Calculations on ordered Ti₂Ge₀.₅Si₀.₅ (P4/mcc, no. 124) with r²SCAN yield a V_zz(Ti) of 1.25 ×10²¹ V/m², an asymmetry parameter of the electric field gradient at Ti of 0.83, a Ti quadrupolar coupling constant C_Q (absolute value) of 7.49 MHz, a highest pure quadrupole resonance frequency of titanium of 1.48 MHz, a V_zz(Ge) of 11.8 ×10²¹ V/m² and an asymmetry parameter of the electric field gradient at Ge of 0.00.

With r²SCAN, we obtain for Ag₂TeF₆ (P4₂/mnm, no. 136) a splitting of the top two valence bands of 0.00 eV.

With GGA-PBEsol, we obtain for ZnAg3 (Pm-3m) a frequency of the lowest Γ-point optical mode (negative values denote imaginary frequencies) of 105.5 cm⁻¹.

With r²SCAN, we obtain for PtRuTi₂ (P4/mmm, no. 123) an unscreened intraband plasma energy of 4.90 eV, a lowest of the three principal unscreened plasma energies of 4.74 eV, an energy of the lowest-lying plasmon of 12.01 eV, a solar absorptivity of the opaque material of 44 %, a T_vis of a 10 nm film of 22 % and a hyperbolic spectral bandwidth Δ(ħω) of 0.00 eV.

With HSEsol, we obtain for CaReF6 (R-3) an atomic volume of 18 A^3/atom.

With PET-OMAD-S (machine-learned potential), we obtain for HgCd₃STe₃ (R3m, no. 160) an elastic constant C44 of 11.52 GPa, an isotropic Poisson ratio (VRH) of 0.362, a polycrystalline P-wave velocity of 3.131 km s⁻¹, a transverse wave speed c_T in a polycrystalline solid of 1.457 km s⁻¹ and a θ_D from elastic constants of 154.2 K.

Calculations on the La₀.₇Ba₀.₃O₁.₃₅/Si insulator-semiconductor interface with r²SCAN with hybrid band edges (remark: a learned potential made the glass; this method failed its lab check) yield a conduction band offset E_c(La₀.₇Ba₀.₃O₁.₃₅) − E_c(Si) of 1.334 eV and a valence band offset E_v(Si) − E_v(La₀.₇Ba₀.₃O₁.₃₅) of 2.207 eV.

With HSE, we obtain for TiMgN₂ (P3m1, no. 156) (remark: doubtful) an electron effective mass m* of 1.09 m₀.

With r²SCAN, we obtain for Nb13Au3 (Pmmm) an average Bader charge of Nb of 0.42 e and an average Bader charge of Au of -1.81 e.

Calculations on Fe₆Mn₆Zr (Cm, no. 8) with r²SCAN yield a 4d-projected electron count per Zr site in the occupied bands of 3.1, a DOS-weighted average of E − E_F over occupied Zr 4d states of -2.17 eV, a 3d-projected electron count per Mn site in the occupied bands of 5.7, a DOS-weighted average of E − E_F over occupied Mn 3d states of -2.83 eV, a 3d-projected electron count per Fe site in the occupied bands of 6.8 and a DOS-weighted average of E − E_F over occupied Fe 3d states of -2.47 eV.

Calculations on W₂V₃Fe₃Li₄O₁₆ (P1, no. 1) with r²SCAN+U yield an enthalpy of formation of -2.2 eV per atom.

Calculations on Mo₃Lu₂O₁₂ (C2/c, no. 15) (300 K) with r²SCAN yield a median mean free path of heat carriers of 8.4 nm, a median group velocity of heat-carrying phonons of 2.1 km s⁻¹ and a median phonon lifetime (heat-carrying modes) of 3.4 ps.

Calculations on Cu₅Pd₅Y₂ (Pmmm, no. 47) with r²SCAN yield an atomic volume of 16 A^3/atom.

Calculations on the (100) surface of MnP-type PdSi (Pnma) (ending in Si over 2 Pd) with r²SCAN yield a change in distance of the outermost Si atoms from the slab midplane on relaxation of -0.08 Å.

Calculations on DyH₂(111) (Fm3̄m) deposited on BN(0001) (P6₃/mmc) with r²SCAN+rVV10 (remark: this method failed a lab check: work of separation) yield a work of separation of 0.329 J m⁻².

With r²SCAN+rVV10, we obtain for In2BiSb (Cmmm) a crystallographic density D_x of 6.06 g/cc, an energy above the lowest-energy combination of other phases of 81 meV/atom, an atomization energy per atom of 2.68 eV per atom and a total density of states (TDOS) at E_F of 0.01 per eV per atom.

Calculations on LiSbF₆ (R3̄, no. 148) (300 K) with r²SCAN yield a phonon frequency below which 50% of the heat is carried for a grain size of 100 nm of 53 cm⁻¹ and a phonon frequency below which 90% of the heat is carried for a grain size of 100 nm of 204 cm⁻¹.

Calculations on C substituting for N (next to 3 Nb and 3 Ta) in TaNbVN3 (P3m1) (16.7% C) with HLE17 yield a spectral reflectance at 589 nm of 45.28 %, an optical constant n at 589 nm of 3.921, an extinction coefficient κ (λ = 589 nm) of 2.109, an optical constant n at 193 nm of 2.106 and an extinction coefficient κ (λ = 193 nm) of 2.595.

With r²SCAN+rVV10, we obtain for CuTa3O8 (C2/m) a calculated energy gap of 1.5 eV.

With r²SCAN+rVV10, we obtain for Sr3Ce2HfP6 (C2/m) a ΔE_hull of 10 meV/atom, an atomization energy per atom of 5.00 eV per atom, a crystallographic density D_x of 5.00 g/cc and a formation energy with SOC of -1.465 eV per atom.

With r²SCAN, on the structure from r²SCAN, of the electrons alone, at long wavelengths, we obtain for Al₅Ga₂In₃Sb₈As₂ (P1, no. 1) a r2SCAN refractive index of 3.448 and a birefringence Δn (r2SCAN) of 0.039.

Calculations on F-43m ZnSe(110) on P63/mmc InGaO3(11-20) with r²SCAN+rVV10 with HSE06 band edges yield a valence band offset E_v(ZnSe) − E_v(InGaO₃) of 2.05 eV and a conduction band offset E_c(ZnSe) − E_c(InGaO₃) of 1.10 eV.

With rev-vdW-DF2, we obtain for a sheet of WSSe (Pnnm) (3 layers) a conduction band minimum below the vacuum level of 4.1 eV.

Calculations on a F dopant on a Te site in BeCu₂SiTe₄ (I4̄2m, no. 121) (Δμ at the growth limit of lowest defect ΔH_f) with r²SCAN+rVV10 with HSE06 band edges yield a defect formation enthalpy with the Fermi energy at midgap of 2.52 eV.

Calculations on NpLiNa₂I₆ (R3, no. 146) with r²SCAN+U yield an atomic volume of 39 A^3/atom.

In experiments on AlN (P63mc), the volume is 10.43 Å³/atom (diffraction). Calculations on AlN (R3̄m, no. 166) with r²SCAN yield an atomic volume of 12 A^3/atom.

With r²SCAN+rVV10, we obtain for glassy Zn₀.₄₈Mg₀.₃In₀.₁₂Ga₀.₁O₁.₁₁ (remark: a learned potential made the glass) a high-frequency dielectric constant ε_∞ of 3.79 and an ε_static of 11.8.

Experimentally, Re2Cd2O7 (Fd-3m) has a density of 8.82 g/cm³ (pyrochlore, single crystal, pycnometry). With r²SCAN+rVV10, we obtain for pyrochlore Re₂Cd₂O₇ a crystallographic density D_x of 8.88 g/cc, an energy above the lowest-energy combination of other phases of -3 meV/atom, an atomization energy per atom of 5.10 eV per atom and a total density of states (TDOS) at E_F of 0.24 per eV per atom.

Calculations on AlIn₃Sr₃ (C2/m, no. 12) with r²SCAN yield an elastic tensor component C11 of 59.8 GPa, an elastic tensor component C12 of 26.6 GPa, an elastic tensor component C13 of 15.6 GPa, an elastic tensor component C22 of 41.4 GPa, an elastic tensor component C23 of 32.4 GPa and an elastic tensor component C33 of 58.2 GPa.

With r²SCAN+rVV10 with HSE06 band edges, we obtain for a S dopant on an As site in RbGe₃As₃ (Pnma, no. 62) (on the 4c site with fractional coordinates (0.12, 0.25, 0.42)) an E_ZPL (electron capture, initial charge 0) of 0.65 eV, a lattice relaxation energy for electron capture by the 0 charge state of 0.56 eV, a mean phonon energy ħω for electron capture at q = 0 of 14 meV, a Huang–Rhys factor (lower bound) for electron capture in the 0 charge state of 39.9 and a classical barrier for nonradiative electron capture in the 0 charge state of 0.00 eV.

With r²SCAN, we obtain for Zr3Al4C6 (R-3m) an average linear thermal expansivity at room temperature of 5.9 ×10⁻⁶ K⁻¹, a mean CLTE, 300 K to 1000 K of 7.4 ×10⁻⁶ K⁻¹, a coefficient of thermal expansion at room temperature in the full quasiharmonic approximation of 6.0 ×10⁻⁶ K⁻¹, a mean Gruneisen coefficient γ(300 K) of 1.42, a thermal pressure coefficient γ_V at room temperature of 3.4 MPa/K and a ZPE-induced relative change in equilibrium volume of 0.72 % of volume.

With r²SCAN, we obtain for Ru₃Sc₃Ge₂As (P6̄2m, no. 189) an average QTAIM atomic volume of Sc of 10.4 Å³, an average QTAIM atomic volume of Ru of 19.4 Å³, an average QTAIM atomic volume of Ge of 20.6 Å³ and an average QTAIM atomic volume of As of 15.2 Å³.